| Crystal | Space group | System | Functional | Remark | Result | measured |
|---|---|---|---|---|---|---|
| BaCu9Al4 | Ima2, no. 46 | - | r2SCAN | - | modulus of rigidity 44 GPa; Young's modulus of elasticity 115 GPa | - |
| Ag2MgSiSe4 | I-4, no. 82 | - | AMSET without the carriers' screening of phonons (r2SCAN's bands fitted to HSE06's, with spin-orbit coupling) | - | relative contribution of polar optical phonons to electron scattering in the pure crystal at 600 K 89 %; n-type power factor anisotropy at 600 K (AMSET, best-axis peak over worst-axis value at the same doping) 1.0; n-type PF_max at 600 K (AMSET, best axis) 4.3 μW/(cm K²); σ (AMSET, n_e = 10¹⁹ cm⁻³, T = 600 K) 121 S/cm; electron mobility at n = 10¹⁹ cm⁻³ and 600 K (AMSET) 75 cm2/V·s | - |
| CoSb2O6 | P4_2/mnm, no. 136 | neutral oxygen monovacancy, 8j, frac. coords. 0.3 0.3 0.33, μ_O at the O-rich limit | r2SCAN+U | - | defect formation enthalpy ΔH_f 3.96 eV | - |
| MoB4 | P6_3/mmc, no. 194 | - | PET-OMAD-S (machine-learned potential) | without LO-TO splitting | ω_max(Γ) 930 cm⁻¹ | - |
| Ca2LaSbO6 | P21/c | - | r2SCAN | - | band center of the strongest IR absorption 342 cm⁻¹; infrared intensity I_IR of the strongest IR-active phonon 1005 km/mol; sum of infrared (IR) band intensities 8164 km/mol; maximum polar LO phonon wavenumber 702 cm⁻¹ | - |
| Ti5Mo4Ru | P4/mmm, no. 123 | - | r2SCAN+rVV10 | - | average DOS within approximately ±0.2 eV of the Fermi level 1.282 states/eV per atom | - |
| CaAg2Bi2 | Cmcm, no. 63 | - | r2SCAN+rVV10 | - | modulus of rigidity 18.5 GPa; Young's modulus of elasticity 49.4 GPa; ν 0.33; crystallographic density D_x 8.98 g/cc; bulk modulus of elasticity 48.3 GPa; universal anisotropy factor A_U 0.36 | - |
| glassy tungsten-magnesium-silicon (61 at.% W, 12 at.% Mg and 27 at.% Si) | - | - | r2SCAN | a learned potential made the glass | dens. 12.821 g/cc; mean coordination number (MCN) 12.143; average distance between bonded atoms 2.825 Å; formation energy per atom (E_form) 0.201 eV/atom | - |
| Ba3RuO7 | P4/mbm | - | r2SCAN | - | wavelength of the dip in R(λ) 410 nm; reflectance at the dip 11 % | - |
| LaAu2Ag2 | I4/mmm, no. 139 | (100) face, 10.0 Å thick film | optB88-vdW | - | average DOS within approximately ±0.2 eV of the Fermi level 0.502 states/eV per atom | - |
| Pt4AlGa3Ge4 | P-43m | - | PBEsol | without LO-TO splitting | ω_max(Γ) 275 cm⁻¹ | - |
| VMo2Al | Ama2, no. 40 | - | r2SCAN | - | density of states at the Fermi energy 0.59 per eV per atom | - |
| InP(110) (F-43m)/SiO2(100) (I-42d) heterojunction | - | - | r2SCAN+rVV10 with HSE06 band edges | - | band offset VBM(InP) − VBM(SiO2) 3.95 eV; band offset CBM(InP) − CBM(SiO2) -2.49 eV | - |
| Ga3AlNAs3 | Pmm2, no. 25 | - | r2SCAN+SOC | - | volume 19.4 Å³/atom | - |
| TlBaO2Br | Cmcm, no. 63 | - | HSE06 | - | theoretical band gap 3.67 eV | - |
| NaNiIO6 | P312, no. 149 | - | r2SCAN shifted to the HSE06 gap | - | refractive index for 589 nm light polarised normal to the c axis 2.42; refractive index along the c axis at 589 nm 2.01 | - |
| FeCo3P4 | Pm, no. 6 | - | r2SCAN | - | intraband plasma frequency 3.01 eV; square root of the mean-square Fermi velocity 3.39 ×10⁵ m/s; ρ_0λ product 22.4 ×10⁻¹⁶ Ω m²; ω_p,min 2.48 eV; maximum plasma frequency 3.73 eV; resistivity–mean free path product along the best axis 15.3 ×10⁻¹⁶ Ω m² | - |
| CeNiZn | P-62m | - | r2SCAN | - | relative change in magnetic moment per unit volumetric strain, (dM/M)/(dV/V) 9.86; bulk modulus of elasticity 83.8 GPa | - |
| beta-Cu2HgI4 | I-42m | +3% uniaxial strain along [001] | r2SCAN | - | theoretical min. direct gap 0.824 eV | Cu2HgI4 (I-42m): band gap = 1.96 eV (film, optical measurement) |
| Cs3RbTl2In2Te4 | Pm | - | PBEsol | - | orientationally averaged effective hole mass (harmonic average) 0.833 m_0; Voigt–Reuss–Hill shear modulus 5.91 GPa; Hill-averaged Young's modulus 15.66 GPa; highest phonon frequency at q = 0 for the cell used in the calculation 124.7 cm⁻¹; energy of mixing ΔE_mix (reference states: Cs2TlInTe2 and Rb2TlInTe2, both in space group Pm) -1.072 meV/atom; Poisson's ratio (Voigt–Reuss–Hill average) 0.325 | - |
| MoNi3Pd3 | P6_3/m, no. 176 | - | r2SCAN | - | average Mo Bader charge 0.90 e; average Ni Bader charge -0.06 e; average Pd Bader charge -0.24 e | - |
| Bi(0001) (R-3m) contact to Al4CO4(110) (Cmc2_1) | - | - | r2SCAN+rVV10 with HSE06 band edges | this method failed a lab check: a barrier's change between two metals on one substrate | electron injection barrier 2.53 eV; hole injection barrier 2.68 eV | - |
| Pt8Cu2Sn | C2/m, no. 12 | 119Sn Mössbauer resonance | r2SCAN | - | Sn Mössbauer shift δ (w.r.t. CaSnO3 or SnO2) 1.11 mm/s; Sn quadrupole splitting -0.40 mm/s; V_zz(Sn) 4.44 ×10²¹ V/m²; Sn quadrupolar asymmetry parameter η_Q 0.74 | - |
| CdSO4·H2O | P2_1/c, no. 14 | native oxygen interstitial | r2SCAN with HSE06 band edges | - | number of unpaired electrons in the +1 charge state 1; number of unpaired electrons in the 0 charge state 0.00; number of unpaired electrons in the -1 charge state 1; number of unpaired electrons in the -2 charge state 0.00 | - |
| NbSe3 | P21/m | - | LDA | - | enthalpy of formation -0.73 eV/atom | - |
| ZrCr2Mn | F-43m, no. 216 | - | optB88-vdW | - | average DOS within approximately ±0.2 eV of the Fermi level 0.797 states/eV per atom; mean Fermi velocity ⟨v_F⟩ 3.656 10⁵ m/s | - |
| Ca2RhNbO6 | P2_1/c, no. 14 | (010) face, a half-occupied layer of O termination above a half-occupied layer of O, Ca, O, RhNb, O, Ca, 2 O, 2 O and Ca, from the bulk band edges | r2SCAN | - | surface IP 6.19 eV | - |
| 2H-AlN | - | calcium–boron complex (Ca_Al–B_Al) | r2SCAN | - | pairing energy (positive if bound) for (B_Al–Ca_Al) (q = +1) from B_Al (q = +1) + Ca_Al (q = 0) 0.86 eV; pairing energy (positive if bound) for (B_Al–Ca_Al) (q = 0) from B_Al (q = 0) + Ca_Al (q = 0) 0.84 eV; pairing energy (positive if bound) for (B_Al–Ca_Al) (q = -1) from B_Al (q = 0) + Ca_Al (q = -1) 0.41 eV | - |
| TiAl3(001) (I4/mmm)/WC(10-10) (P-6m2) | - | - | r2SCAN+rVV10 | - | separation work 4.66 J/m²; shortest nearest-neighbour distance across the interface 1.96 Å; interfacial contact potential -1.17 eV | - |
| ZrRu(100) (Pm-3m)/PtGe2(101) (Pnnm) | - | - | r2SCAN+rVV10 | - | separation work 3.94 J/m²; shortest nearest-neighbour distance across the interface 2.72 Å | - |
| V2MnCo3Ga2 | Pn-3m, no. 224 | - | r2SCAN + SOC | - | spin magnetization μ₀M 0.25 T | - |
| TaMoN | P4/nmm, no. 129 | (001) face, N termination above Ta | r2SCAN | - | work function Φ 2.68 eV | - |